Simulation summary

When LiNO3 (R-3c) is measured, the formation enthalpy is -482.9 kJ/mol (298.15 K, National Bureau of Standards evaluation of thermochemical measurements).
Task: estimate the r²SCAN result for LiNO3 (space group R32).
Answer: E_form -1.01 eV per atom

Q: What does r²SCAN give for Sr2Pd6GaGe (space group C2/m)?
A: The absorption cross section per unit volume of a small sphere in water from 400 to 700 nm is 17 μm²/μm³ and the absorption cross section per unit volume of a small sphere in water from 700 to 1350 nm is 7.7 μm²/μm³.

When Co (phase not stated) is measured, the mean surface energy is 2.282 J/m² (high temperature, printed temperature unit doubtful).
Task: estimate the RPBE result for the (321) surface of Co (space group Im-3m).
Answer: surface energy γ 2.01 J/m²

Task: estimate the r²SCAN+U result for a Nd2Co(SO4)2(TeO3)2(001) slab (space group No. 2) (a half-occupied layer of Co termination above O, from the bulk band edges) (remark: 4f levels left out).
Answer: surface ionization potential 6.05 eV

Task: estimate the GGA-PBEsol result for an orthorhombic MnNiGe(010) slab (thickness t = 7.3 Å).
Answer: WF 4.67 eV

Q: What does HISS give for full-Heusler MnCo2Ge (under 5 GPa pressure) (remark: doubtful)?
A: The softest optical mode frequency at q = 0 (negative if unstable) is 186.5 cm⁻¹.

Task: estimate the r²SCAN+rVV10 result for bcc tantalum(110) on orthorhombic calcium scandate (001) (remark: this method failed a lab check: work of separation).
Answer: work of separation 2.15 J/m²

Q: What does r²SCAN give for Sc2MgRh (space group No. 225)?
A: The absorption cross section per unit volume of a small sphere in water from 400 to 700 nm is 14 μm²/μm³ and the absorption cross section per unit volume of a small sphere in water from 700 to 1350 nm is 9.7 μm²/μm³.

Task: estimate the SevenNet-l3i5 (machine-learned potential) result for Ga4NP2Bi (space group R3m) (remark: doubtful: it relaxed to a cell whose proportions differ from the given one's by over 8%).
Answer: softest optical mode frequency at q = 0 (negative if unstable) 19.32 cm⁻¹

In the lab, unstrained BaMoO4 (I41/a) shows a volume of 16.67 Å³/atom (298 K, diffraction).
Q: What does GGA-PBEsol give for scheelite-type BaMoO4 (+1.6% uniaxial strain parallel to [100])?
A: The average volume per atom is 16.4 A^3/atom.

Q: What does r²SCAN give for Ir2NiGa (space group P4/mmm)?
A: The ρ × λ (worst axis) is 18.7 ×10⁻¹⁶ Ω m².

Task: estimate the r²SCAN result for RaZnAm2S5 (space group No. 140).
Answer: average volume per atom 23.5 A^3/atom

Q: What does r²SCAN+rVV10 give for SrCu2Sb2O4Se2 (space group I4/mmm)?
A: The distance between the nearest antimony and oxygen atoms is 2.08 angstrom, the distance between the nearest copper and selenium atoms is 2.42 angstrom and the distance between the nearest strontium and oxygen atoms is 2.52 angstrom.

Q: What does r²SCAN with HSE06 band edges give for an Ag3In/germanium(110) Schottky junction (remark: this method failed its lab check)?
A: The barrier height ΦBn is 0.72 eV and the barrier height ΦBp is -0.06 eV.

Task: estimate the HSE06 result for KTcBr6Cl (space group No. 1).
Answer: computed minimum vertical gap between the valence and conduction bands 2.30 eV

Q: What does r²SCAN with HSE06 band edges give for Cu vacancy in Cu2AlBSe4 (space group I-4) (site 2c at 0 0.5 0.25, in the growth that favours it most)?
A: The charge-state 0 formation energy (EF at the VB maximum) is 0.52 eV and the charge-state -1 formation energy (EF at the VB maximum) is 0.62 eV.

Task: estimate the r²SCAN result for Mg2Au3Ga2 (space group C2/m).
Answer: hyperbolic spectral bandwidth Δ(ħω) 0.00 eV and absorptive part ε2 of the interband dielectric function averaged from 800 to 2500 nm 39

Q: What does r²SCAN give for LiLaHf2N4 (space group No. 63)?
A: The 2p-projected electron count per N site in the occupied bands is 4.2 and the band center ε_2p − E_VBM of occupied N states is -2.37 eV.

Q: What does HSE06 give for KZr2Ni2BiSb2 (space group P3m1)?
A: The computed bandgap energy is 0.20 eV.

Task: estimate the r²SCAN+U result for ludwigite Ni5SnO4(BO3)2.
Answer: lattice vibrational free energy at 50 K 84 meV per atom, lattice vibrational free energy at 100 K 83 meV per atom, lattice vibrational free energy at 200 K 76 meV per atom, lattice vibrational free energy at 298 K 63 meV per atom, lattice vibrational free energy at 600 K -10 meV per atom and lattice vibrational free energy at 1000 K -159 meV per atom

Q: What does r²SCAN+rVV10 shifted to the HSE06 gap give for Cs4As3 (space group No. 63)?
A: The refractive index extrapolated to infinite wavelength is 2.86, the clamped-ion dielectric permittivity ε(∞) is 8.17, the refractive index at 589 nm is 2.41, the long-wavelength birefringence is 0.867, the birefringence Δn at 589 nm is 0.578 and the optical absorption edge at 1 μm⁻¹ (direct transitions only) is 0.79 eV.

Task: estimate the HISS+SOC result for a BeZnSn2As4(100) slab (space group No. 82) (thickness t = 14.3 Å).
Answer: surface electron affinity 3.70 eV

Q: What does rev-vdW-DF2 give for an atomically thin sheet of Po3Bi2 (space group No. 166) (number of layers: 3)?
A: The cleaving energy is 0.42 J/m².

Q: What does r²SCAN+rVV10 give for rhombohedral Zr3O(10-11) on orthorhombic germanium selenide (001) (remark: this method failed a lab check: work of separation)?
A: The work of separation is 2.91 J/m².